First-principles data

According to DFT-PBEsol, pyrochlore bismuth ruthenium oxide has a mass per unit volume of 9.03 g cm⁻³ and a total density of states (TDOS) at E_F of 0.17 per eV per atom.
According to DFT-r2SCAN, Y3Ni2Ge3Si (space group Amm2, no. 38) has an average volume per atom of 19.1 Å³ per atom.
At the PET-MAD-S 1.6 (machine-learned potential) level, zinc-blende boron monophosphide (space group F-43m, no. 216) shows an average volume per atom of 11.7 Å³ per atom. Experimentally, BP (F-43m) has a volume of 11.68 Å³/atom (diffraction).
At the DFT-r2SCAN level, sphalerite zinc telluride shows a computed minimum direct band gap of 1.78 eV. Measurements on ZnTe (F-43m) find a band gap of 2.28 eV (298 K).
At the DFT-r2SCAN level, ScZrPt (space group P4/nmm) shows an average volume per atom of 22.4 Å³ per atom.
According to DFT-r2SCAN, LaTa3WO12 (space group Pm, no. 6) has an average volume per atom of 14.1 Å³ per atom.
According to DFT-r2SCAN, AgAl3Te5 (space group P21) has a formation enthalpy of -0.48 eV/atom.
According to the Bethe-Salpeter equation (on r2SCAN's bands, from HSE06's gap), LaBiAl2O6 (space group Pmc21, no. 26) (gap: HSE06) has an E_opt (lowest bright exciton, band gap from HSE06) of 4.69 eV.